We ran r2SCAN on CsSbF4 (space group P2_1) and found that its ρ is 4.16 g cm⁻³, its decomposition energy (negative if stable) is 29 meV/atom and its atomisation energy per atom is 3.84 eV/atom.
When YPt2B2C (space group I4/mmm) is calculated with r2SCAN, the ΔHf is -0.69 eV/atom.
We ran r2SCAN on CsTl4F5 (space group I-4) and found that its ρ is 7.48 g cm⁻³ and its atomisation energy per atom is 3.39 eV/atom.
When Na2TeO4 (space group Pbam) is calculated with PBEsol, the static relative permittivity is 10.0.
When Tl2IBr (space group Fm-3m) is calculated with HSE06, the theoretical electronic band gap is 2.33 eV.
When CaZrPt (space group F-43m) is calculated with r2SCAN (remark: the magnetic order is undecided), the net spin moment is 0.00 μ_B/atom.
We ran r2SCAN on Ba2TiNbO5S (space group P4mm) and found that its largest atomic magnetic moment is 0.29 μB, its μ_0M_s is 0.00 T, its magnitude of the spin polarization at the Fermi level is 0.0 % and its energetic preference for ferromagnetism over the lowest-lying alternative ordering is -9 meV per magnetic atom.
We ran PBEsol on CaAl2Si2 (space group P-3m1) and found that its V/N is 20.6 Å3/atom. Experimentally, CaAl2Si2 (P-3m1) has a volume of 21.11 Å³/atom (diffraction).
We ran PBE on ZrRuH (space group P4/mmm) and found that its V/N is 12.6 Å3/atom.
When FeVMoO7 (space group P-1) is calculated with r2SCAN+U, the largest atomic magnetic moment is 3.85 μB, the μ_0M_s is 0.00 T and the energetic preference for ferromagnetism over the lowest-lying alternative ordering is -8 meV per magnetic atom.
We ran LDA against the same structure on PtO2 (space group R-3m) (compare: structure) and found that its E − E_ref (LDA, ref: lower-energy structure in the trial report) is 84 meV/atom.
We ran PBEsol on HfZrO4 (space group P-4m2) (-1.5% biaxial strain in the (100) plane) and found that its static relative permittivity is 59.0. Experiment gives Hf0.5Zr0.5O2 (alloy) a static permittivity of 61 (10 nm film, 1 kHz, zero bias, oxygen-deficient (0.1 s ozone dose), mixed orthorhombic/tetragonal, small-signal capacitance).
When LaCuBeSi2 (space group I-4m2) is calculated with r2SCAN, the V/N is 16.5 Å3/atom.
We ran r2SCAN on LuFeNi4 (space group P-6m2) and found that its ΔHf is -0.23 eV/atom.
When TiNbCN (space group P4/mmm) is calculated with PBEsol, the minimum optical phonon frequency ω_min at the Γ point (imaginary modes negative) is 240.3 cm⁻¹.
We ran r2SCAN+rVV10 on a sheet of Bi2SSe2 (two layers, turned 180°, Se over Bi) and found that its theoretical lowest direct bandgap is 0.813 eV.
When NaAg(CO3)2 (space group I4/mmm) is calculated with r2SCAN, the ΔHf is -1.15 eV/atom.
We ran HSE06 on Cs2(NH2)F (space group Cm) and found that its theoretical smallest direct band-gap energy Eg,dir is 4.07 eV.
We ran PBEsol, at 300 K with vibrations on MoAlSi (space group Fdd2) and found that its V(300 K) from PBEsol including phonons is 14.20 Å3/atom.
We ran PBE+SOC on Ag2InAu (space group P4/mmm) and found that its electronic density of states near the Fermi level (within about 0.2 eV) is 0.288 states/eV per atom and its mean Fermi velocity ⟨vF⟩ is 11.66 10⁵ m/s.
When Ba2ZrSi2O8 (space group Immm) is calculated with r2SCAN, the net spin moment is 0.00 μ_B/atom.
When the compound RhMg (B2) with magnesium richness equal to 0.8 is calculated with VASP (PBEsol), the fractional area of exposed {100} planes is 100 %, the average work function is 3.16 eV, the spread in electron work function (EWF) is 0 meV and the mean surface stress is -0.143 N/m.
We ran r2SCAN on Tl2TeO3 (space group Pmn21) and found that its ρ is 7.47 g cm⁻³, its decomposition energy (negative if stable) is 90 meV/atom and its atomisation energy per atom is 3.40 eV/atom.
When a 2D sheet of berndtite (SnS2) (space group P-3m1) (5 layers thick) is calculated with PBE+D3(BJ), the cleaving energy is 0.34 J/m².
When Ag2BaS2 (space group P-3m1) is calculated with PBE, the ρ is 5.68 g cm⁻³, the decomposition energy (negative if stable) is 40 meV/atom and the atomisation energy per atom is 3.51 eV/atom.
When BaSrNCl (space group P21/m) is calculated with PBEsol, the ΔHf is -1.47 eV/atom.
We ran HSE06 on TlIn3I4 (space group Pm) and found that its theoretical smallest direct band-gap energy Eg,dir is 1.82 eV.
We ran r2SCAN on U2Pt2In (space group P4/mbm) (non-spin-polarized) and found that its modulus of elasticity in shear is 38 GPa and its Young's modulus E is 106 GPa.
We ran r2SCAN on magnesite (MgCO3) (space group R-3c) and found that its ρ is 3.02 g cm⁻³, its decomposition energy (negative if stable) is -150 meV/atom and its atomisation energy per atom is 5.78 eV/atom. In experiments on it, the density is 3 g/cm³ (magnesite, 288 to 293 K) and the cohesive energy is 2725 kJ/mol (standard enthalpy of atomisation).
We ran PBEsol on LiInO2 (space group I41/amd) (+2% biaxial strain in the (001) plane) and found that its minimum optical phonon frequency ω_min at the Γ point (imaginary modes negative) is 137.9 cm⁻¹.
We ran r2SCAN+rVV10 on MnCrO3 (space group P-1) and found that its ΔHf is -2.29 eV/atom.
When face-centered cubic Au is calculated with r2SCAN, the electronic density of states near the Fermi level (within about 0.2 eV) is 0.271 states/eV per atom and the mean Fermi velocity ⟨vF⟩ is 14.26 10⁵ m/s.